At the r2SCAN meta-GGA level, tetragonal Sr3AlO4Cl (space group P4/ncc) (without spin polarization) shows a ΔH_f of -2.98 eV per atom.
At the r2SCAN meta-GGA level, cubic Y4RuAg (space group F-43m) shows a bulk modulus K of 60 GPa.
According to r2SCAN+rVV10, Ba5Bi3F (space group I4/mcm) has a mean vibrational wavenumber of the Ba sublattice of 73 cm⁻¹, a mean vibrational wavenumber of the Bi sublattice of 62 cm⁻¹ and a mean vibrational wavenumber of the F sublattice of 212 cm⁻¹.
At the r2SCAN meta-GGA level, hexagonal scandium phosphate (space group P63mc) shows a ΔH_f of -3.01 eV per atom.
According to r2SCAN with HSE06's shift, amorphous ZTO (Sn:Zn = 77:23) (remark: a learned potential made the glass) has an index of refraction at 633 nm of 2.080.
At the r2SCAN+rVV10 shifted to the HSE06 gap level, monoclinic TlScGeSe3 (space group P21/m) shows a calculated absorption onset energy minus bandgap of 0.31 eV, an energy at which direct absorption first reaches 10 per micrometre of 2.00 eV, a direct absorption coefficient at 589 nm of 11 per μm and a theoretical maximum power conversion efficiency of a 0.5 μm thick solar cell from direct absorption of 22.5 %.
According to r2SCAN meta-GGA, monoclinic La2Rh2Al (space group C2/c) (remark: metallic, and in good metals electrons carry most of the heat) has a bulk-to-shear modulus ratio of 4.84, a compressional wave velocity of 3.84 km s⁻¹, a transverse sound velocity of 1.54 km s⁻¹, an average sound speed v_avg of 1.75 km s⁻¹, a Debye temperature (Θ_D) of 185 K and a κ_min of 0.49 W/mK.
At the WC level, monoclinic Sr2CAs2ClBr (space group Cm) (uniaxial strain ∥ [010]: -1%) shows a volume per atom of 28.5 A^3/atom.
At the r2SCAN with HSE06 band edges level, a Ce atom occupying a Pd lattice site in orthorhombic Nb2Pd3Se8 (space group Pbam) (Wyckoff site 4g, x = 0.14, y = 0.28, z = 0) (remark: further charges may be stable) shows a no. of unpaired e⁻ (charge +2) of 0.00, a no. of unpaired e⁻ (charge +1) of 1 and a no. of unpaired e⁻ (charge 0) of 2.
At the r2SCAN+rVV10 shifted to the HSE06 gap level, rhombohedral K3Au3Sb2 (space group R-3m) shows a calculated absorption onset energy minus bandgap of 0.03 eV, an energy at which direct absorption first reaches 10 per micrometre of 2.00 eV, a direct absorption coefficient at 589 nm of 18 per μm and a theoretical maximum power conversion efficiency of a 0.5 μm thick solar cell from direct absorption of 31.8 %.
According to PET-OMAD-S (machine-learned potential), a neutral vacancy on the Pt sublattice (next to 4 Mo and 8 W) in tetragonal ordered W1.5Mo1.5Pt (space group P-4m2) (32-atom supercell, elemental reference states) has a defect formation energy of 4.11 eV.
At the r2SCAN+U+rVV10 shifted to the HSE06 gap level, Fr2NaMoCl6 (space group Fm-3m) shows an energy at which direct absorption first reaches 10 per micrometre of 5.08 eV, a direct absorption coefficient at 589 nm of 0.00 per μm and a theoretical maximum power conversion efficiency of a 0.5 μm thick solar cell from direct absorption of 0.0 %.
At the HSE06 hybrid DFT level, monoclinic C5H12F5N2P (space group Cc) shows a calculated VBM–CBM gap of 4.94 eV.
When GaV4S8 (F-43m) is measured, the highest zone-centre phonon is 443.1 cm⁻¹ (cubic lacunar spinel, single crystal, 100 K, infrared reflectivity). According to r2SCAN meta-GGA, cubic GaV4S8 (space group F-43m) (remark: without LO-TO splitting) has a highest Γ-point phonon frequency of 457 cm⁻¹.
According to r2SCAN+rVV10, La6PTe5 (space group C2/m) has an electron occupation of the 5d subshell per lanthanum atom of 2.2, an electron occupation of the 4f subshell per lanthanum atom of 0.2, a La 4f-band center vs. E_F (occupied states) of -2.21 eV, an electron occupation of the 3p subshell per phosphorus atom of 3.7, a P 3p-band center vs. E_F (occupied states) of -2.88 eV and an electron occupation of the 5s subshell per tellurium atom of 1.6.
Experimentally, Te (P3121) at ambient pressure has a C44 of 31.3 GPa (single crystal, 295 K, sound velocity), a longitudinal speed of sound of 2.61 km/s and a Debye temperature of 153 K (low temperature limit). Experimentally, Te (P3221) at ambient pressure has a transverse speed of sound of 1.41 km/s (polycrystal, 98% dense, ultrasonic pulse-echo). Experimentally, Te (hexagonal, P3121) at ambient pressure has a Poisson's ratio of 0.33. Experimentally, Te (trigonal, P3121) at ambient pressure has a C33 of 70.8 GPa (single crystal, 298 K). At the r2SCAN meta-GGA level, trigonal tellurium (space group P3121) (under an applied pressure of 1.5 GPa) shows an elastic tensor component C33 of 80.55 GPa, an elastic tensor component C44 of 37.57 GPa, a Voigt-Reuss-Hill Poisson ratio ν_VRH of 0.242, a longitudinal wave velocity of the polycrystalline aggregate of 2.939 km s⁻¹, a speed of sound (shear waves, polycrystal) of 1.713 km s⁻¹ and a Debye temperature from elastic constants of 175.7 K.
According to r2SCAN meta-GGA, hexagonal MoRu3 (space group P63/mmc) has a shear modulus μ of 172 GPa, a Young's modulus (Y) of 439 GPa, a Poisson's ratio of 0.27, a crystal density of 11.9 g/cm3, a hydrostatic bulk modulus of 321 GPa and a Ranganathan–Ostoja-Starzewski anisotropy index of 0.04.
In experiments on La2Co3 (Cmce), the ordered moment is 0.35 μB (powder, for Co, neutron diffraction). According to r2SCAN meta-GGA, orthorhombic La2Co3 (space group Cmce) has a largest sphere-integrated spin magnetisation of 1.64 Bohr magnetons and an energy of the lowest competing magnetic order relative to the lowest altermagnetic order of -152 meV per magnetic atom.
At the r2SCAN meta-GGA level, tetragonal Mg5Ag3 (space group I4/mcm) shows an interband contribution to ε_2 at 3 eV of 4.5 and an interband contribution to ε_2 at 5 eV of 1.0.
At the r2SCAN meta-GGA level, cubic NiGaCr4Se8 (space group F-43m) shows a F_vib including zero-point energy at 50 K of 33 meV/atom, a F_vib including zero-point energy at 100 K of 30 meV/atom, a F_vib including zero-point energy at 200 K of 13 meV/atom, a F_vib including zero-point energy at 298 K of -15 meV/atom, a F_vib including zero-point energy at 600 K of -143 meV/atom and a F_vib including zero-point energy at 1000 K of -372 meV/atom.
According to r2SCAN+rVV10, a tetragonal AgCuZnGeTe4(101) slab (space group I-4) (remark: may be polar) has a surface energy per unit area of 0.52 J m⁻².
According to OFR2, orthorhombic NbSi (space group Pnma) has a density of states N(E) averaged over approximately E_F ± 0.2 eV of 0.555 states/eV per atom.
According to HSE06 hybrid DFT, a Fe atom occupying a vanadium lattice site (site 1 of 2) in tetragonal V5RuGa2 (space group P-4m2) (1 of 20 replaced) has a substitution energy of 1.85 eV.
According to r2SCAN meta-GGA, monoclinic La4Y2O9 (space group C2/m) has a ΔH_f of -3.72 eV per atom.
At the r2SCAN meta-GGA level, tetragonal Ta2Ni9Sn (space group P4/mmm) shows a Bader volume averaged over Ta sites of 12.4 Å³, a Bader volume averaged over Ni sites of 11.9 Å³ and a Bader volume averaged over Sn sites of 15.5 Å³.
According to HSE06 hybrid DFT, K2AgF3 (space group Immm) has a calculated VBM–CBM gap of 4.14 eV.
According to r2SCAN meta-GGA, the (010) surface of Fe5Ga (space group Cmmm) (ending in Fe over Fe and Fe and, on the other side, ending in FeGa over Fe) has an average surface formation energy of 2.03 J m⁻² and a mean surface stress (f_xx + f_yy)/2 (tension positive) of 1.9 N/m.
According to r2SCAN meta-GGA, monoclinic HfTi2PdNi3Sb4 (space group Pm) has an average distance from the Sb site to the atoms in its nearest-neighbour shell of 2.757 angstrom.
According to r2SCAN+U shifted to the HSE06 gap, rhombohedral Sr3FeScO6 (space group R-3c) has a RI (long-wavelength limit) of 1.97, an ε_∞ of 3.86, an index of refraction at 589 nm of 2.01, a Δn(λ → ∞) of 0.101, a birefringence at 589 nm of 0.116 and a reciprocal dispersive power of 27.
At the r2SCAN+rVV10 level, Sr3GaSb3 (space group P21/c) shows a Bader volume averaged over Sr sites of 21.4 Å³, a Bader volume averaged over Ga sites of 19.2 Å³ and a Bader volume averaged over Sb sites of 50.6 Å³.
At the r2SCAN meta-GGA level, monoclinic Cs2Tl3OsO6 (space group C2/m) shows a m(Os) of 0.45 Bohr magnetons.
According to DFT (PBEsol), monoclinic ordered KLiMg0.5Zn0.5Te2 (space group Cm) has a longitudinal wave velocity of the polycrystalline aggregate of 3.339 km s⁻¹, a speed of sound (shear waves, polycrystal) of 1.906 km s⁻¹ and a Debye temperature from elastic constants of 203.7 K.